When orthorhombic silicon monosulfide in Cmc21 is calculated with hybrid DFT (HSE06), the calculated direct band gap is 0.90 eV.

When orthorhombic Ag3Al in Imm2 is calculated with DFT (r2SCAN), the ε′(633 nm) is -14 and the absorptive part ε2 of the complex permittivity for 633 nm light is 14.

When electron transport in tetragonal CuAlSiSe4 in I-4 is calculated with HSE06 + spin-orbit coupling, the thermoelectric power at 300 K and a carrier density of 1e+18 cm⁻³ is -551 uV/K, the thermoelectric power at 300 K and a carrier density of 1e+19 cm⁻³ is -353 uV/K, the thermoelectric power at 300 K and a carrier density of 1e+20 cm⁻³ is -162 uV/K and the thermoelectric power at 300 K and a carrier density of 1e+21 cm⁻³ is -51 uV/K.

We ran DFT (r2SCAN) on AsS5F in P1 (remark: signs depend on the cell's orientation) and found that its second harmonic generation (SHG) coefficient d33 is 2.68 pm/V, its second harmonic generation (SHG) coefficient d23 is 2.42 pm/V, its second harmonic generation (SHG) coefficient d12 is 1.48 pm/V and its second harmonic generation (SHG) coefficient d16 is 1.31 pm/V.

We ran DFT (r2SCAN) on orthorhombic mercuric sulfate in Pmn21 and found that its calculated direct band gap is 2.44 eV and its calculated Eg^SOC is 1.93 eV. Experimentally, it has a band gap of 4.13 eV (298 K, UV-Vis-NIR transmittance).

We ran r2SCAN with HSE06 band edges on Sr on Ag's site in Ag2SiO3 in P212121 (site 4a at 0.1 0.13 0.62, in equilibrium with the phases into which the crystal would decompose) (remark: further charges may be stable) and found that its energy of formation for net charge +1 with the electron chemical potential at the VBM is 0.28 eV and its energy of formation for net charge 0 with the electron chemical potential at the VBM is 2.21 eV.

When non-crystalline GeAsSbSe (atomic ratio Ge:As:Sb:Se = 15:5:7:73) is calculated with r2SCAN+rVV10 (remark: a learned potential made the glass), the gravimetric density is 4.429 g/cm3, the E is 14.497 GPa, the mean coordination is 2.447, the bond length (mean) is 2.430 Å and the formation energy per atom is -0.109 eV atom⁻¹.

We ran DFT (r2SCAN) on cubic YScAgAu in F-43m and found that its ⟨V_Bader⟩(Y) is 15.3 Å^3, its ⟨V_Bader⟩(Sc) is 12.4 Å^3, its ⟨V_Bader⟩(Ag) is 26.7 Å^3 and its ⟨V_Bader⟩(Au) is 31.6 Å^3.

We ran DFT (r2SCAN) on tetragonal Y5Al2Sn in I4/mcm and found that its spin contribution to the total magnetic moment with SOC is 0.71 μB per formula unit.

When Rb2Pu2ZrS6 in C2/m is calculated with r2SCAN+rVV10, the average Rb Bader charge is 0.82 e, the average Pu Bader charge is 1.82 e, the average Zr Bader charge is 2.21 e and the average S Bader charge is -1.25 e.

When monoclinic manganese metavanadate in C2/m is calculated with r2SCAN+U, the electron effective mass along b is 3.1 m₀, the me* at 4° from c is 4.7 m₀ and the me* at 4° from the (100) plane normal is 12 m₀.

We ran DFT (r2SCAN) on Ra2PtScO6 in Fm-3m and found that its unscreened plasma frequency is 1.49 eV, its RMS Fermi velocity is 1.58 ×10⁵ m/s, its ρ0λ product is 36.7 ×10⁻¹⁶ Ω m² and its transport spin polarisation is -100 %.